Simulation summary

## Ca2NiAuN in P4/mmm
GGA-PBEsol results
lowest optical phonon at the zone centre (negative if imaginary): 47.04 cm⁻¹
resistivity from phonons at 300 K (in the basal plane): 30.62 μΩ cm
resistivity from phonons at 300 K (along c): 8.080 μΩ cm
electron-phonon coupling constant λ: 0.177
electrons' mean free path at 300 K: 14.18 nm

## NaLiMgGe in #216
r²SCAN results
electron density of states mass: 0.56 m_e
effective density of conduction states at 300 K: 1.1e+19 per cm³
distance to the next conduction band: 0.95 eV
hole mass: 0.28 m_e
hole density of states mass: 1.3 m_e
effective density of valence states at 300 K: 3.6e+19 per cm³

## Mn5Fe5Si6 in #38
r²SCAN results
formation energy: -0.34 eV per atom

## CaPbO3 in Pnma
HSE06 + SOC results
undoped Seebeck coefficient (900 K): -499 μV/K

## ordered CdTe0.75Se0.25 in #215
r2SCAN+rVV10 results
vibrational free energy (50 K): 18 meV/atom
vibrational free energy (100 K): 9 meV/atom
vibrational free energy (200 K): -22 meV/atom
vibrational free energy (298 K): -65 meV/atom
vibrational free energy (600 K): -240 meV/atom
vibrational free energy (1000 K): -533 meV/atom

## Mg2FeB6 in Pbam
r²SCAN results
states at the Fermi level per eV per atom of its element (Fe 3d): 0.76
states at the Fermi level per eV per atom of its element (B 2p): 0.16

## Ti3Mn in Immm
r²SCAN results
bulk modulus: 144 GPa

## MgInZrN3 in #4
r²SCAN results
calculated band gap: 2.42 eV

## CePuBr6 in #12
r2SCAN+rVV10 shifted to the HSE06 gap results
onset of direct absorption at 1 per μm: 4.26 eV
calculated onset above band gap: 0.89 eV
onset of direct absorption at 10 per μm: 4.80 eV
direct absorption at 589 nm: 0.00 per μm
efficiency of an ideal solar cell 0.5 μm thick by direct absorption: 0.2 %

## Cu2AlBSe4 in #82
vdW-DF3-opt1 results
lowest optical phonon at the zone centre (negative if imaginary): 62.95 cm⁻¹

## YScNiRu in #99
r²SCAN results
field gradient Vzz (Y): -0.25 ×10²¹ V/m²
field gradient's asymmetry (Y): 0.00
field gradient Vzz (Sc): 2.18 ×10²¹ V/m²
field gradient's asymmetry (Sc): 0.00
quadrupole coupling size (Sc): 11.6 MHz
highest NQR line (Sc): 2.48 MHz

## Sc8RhSn2 in #71
r²SCAN results
bulk modulus: 73 GPa

## MgCd3O4 in Pmmm
r²SCAN results
remark: without LO-TO splitting
highest zone-center phonon: 501 cm⁻¹

## CsKPH in #156
HSE results
calculated band gap: 1.69 eV

## BaAgAu4Sn2 in #166
r²SCAN results
absorption of a small sphere in water (400 to 700 nm): 18 μm²/μm³
absorption of a small sphere in water (700 to 1350 nm): 2.7 μm²/μm³

## TbRuGe in #62
r²SCAN results
absorption of a small sphere in water (400 to 700 nm): 14 μm²/μm³
absorption of a small sphere in water (700 to 1350 nm): 5.2 μm²/μm³

## RbLiOsBr6 in #149
HSE results
calculated band gap: 1.43 eV

## Rb2MnSe2S in #2
r2SCAN+rVV10 results
distance to the next valence band of its spin: 0.02 eV

## SrNb4O11 in #182
r²SCAN results
remark: elastically unstable
density: 5.00 g/cm³

## LaNi4Ga8 in #139
r²SCAN results
permittivity at 633 nm (ε1): 1.1
permittivity at 633 nm (ε2): 21

## USbSe in #129
r²SCAN results
magnetic moment: 0.93 μB per atom
experimental value: saturation moment per atom = 0.56 μB (5 K, spontaneous moment from easy-axis magnetisation)

## MgBeSe2 in I-42d, F on Se's site, in the growth that favours it most
r2SCAN with HSE06 band edges results
formation energy with Fermi level at valence band top (charge +1): -0.61 eV
formation energy with Fermi level at valence band top (charge -1): 5.50 eV

## quaternary Heusler MnCoNiSn in F-43m, +1% biaxial strain in the (001) plane, other dimensions held
MACE-MPA-0 (machine-learned potential) results
lowest optical phonon at the zone centre (negative if imaginary): 161.2 cm⁻¹

## Zr2AgSi in #2
r²SCAN results
formation energy: -0.57 eV per atom

## Sc4Cu2AuAl in R-3m
r²SCAN results
volume: 18.3 Å³ per atom

## Ba2RuO3N in #71
r²SCAN results
bulk modulus: 127 GPa

## Ta7Ir in #200, neutral O in an interstitial position (O_i), periodic cell with 32 atoms
HSE results
density of states within about 0.4 eV of the Fermi level: 0.594 states/eV per atom

## NaNbS2 in P63/mmc, at 300 K
r²SCAN results
lattice thermal conductivity: 14 W/(m K)
isotopically pure lattice thermal conductivity: 14 W/(m K)
lattice thermal conductivity in 100 nm grains: 9.1 W/(m K)
lattice thermal diffusivity: 7.0 mm²/s
isochoric heat capacity: 2.04 MJ/(m³ K)
heat capacity weighted anharmonic linewidth percent of frequency: 0.82

## hafnium disulfide in #166, p-type carriers
r2SCAN + SOC results
remark: The undoped crystal's own electrons and holes change the coefficient by 10 μV/K or more up to 10¹⁸ per cm³ at 900 K, and the second set's often at heavier doping and lower temperature too. Those values hang on the gap, and on giving electrons and holes the same relaxation time. r2SCAN usually makes a gap too narrow. HSE06 gives these bands a gap of 1.80 eV
Seebeck coefficient at 600 K (doping 1e+18 per cm³): 667 μV/K
Seebeck coefficient at 600 K (doping 1e+19 per cm³): 469 μV/K
Seebeck coefficient at 600 K (doping 1e+20 per cm³): 272 μV/K
Seebeck coefficient at 600 K (doping 1e+21 per cm³): 101 μV/K

## Ga2AlP2N in #8
DFT-LDA results
remark: without LO-TO splitting
highest zone-center phonon: 686 cm⁻¹

## indium phosphate in #65
r²SCAN results
lattice constant a: 6.249 Å
lattice constant b: 6.658 Å
lattice constant c: 2.871 Å
density: 5.832 g/cm³
mean distance to the nearest neighbour: 1.768 Å
mean distance from P to its 6 nearest neighbours: 1.761 Å
experimental value: InPO4 (Cmcm): density = 4.9 g/cm³

## Mo3Al8 in C2/m, (31-2) surface, ending in Mo3Al8 over Mo3Al8
r²SCAN results
work function: 4.55 eV